formula  space group  system  method  calculated E_g [eV]  measured
orthorhombic YCoAl2  Cmcm  -  DFT-PBEsol  0.00  -
tetragonal K4TeSe  P4/mmm  lattice parameters set to Rb4TeSe values  DFT-HSE06  2.53  -
monoclinic HgZnF5  C2/c  -  DFT-r2SCAN  0.00  -
cubic TiTaMnNi  F-43m  -1% (001) biaxial strain  DFT-PBEsol  0.00  -
monoclinic TlCo(SO4)2  C2/m  -  r²SCAN+U  1.21  -
monoclinic C10H4F3NO2S  P2_1/c  pressure: 6 GPa  HSE06+D3(BJ)  3.63  -
CeNp3S4  Cmmm  -  DFT-HSE06  0.00  -
orthorhombic PbRh3O6  Cmmm  -  DFT-HSE06  0.00  -
AgAu3Bi4O8  Imm2  -  DFT-r2SCAN  1.49  -
Ti4C  R-3m  -  DFT-r2SCAN  0.00  -
hexagonal Hf4Os2Al3In3  P-6m2  (1,1) superlattice  MS0  0.00  -
orthorhombic EuAuIn  Pnma  -  DFT-r2SCAN  0.00  band gap = 0 eV (metallic, no gap)
monoclinic Be2HgZnS4  Cm  -  DD-RSH-CAM  3.31  -
monoclinic Pd5Au7  C2/m  -  DFT-r2SCAN  0.00  -
monoclinic InHfZr4N4  Cm  -  DFT (LDA)  0.00  -
monoclinic AsSe2  C2  -  r²SCAN+D3(BJ)  1.29  -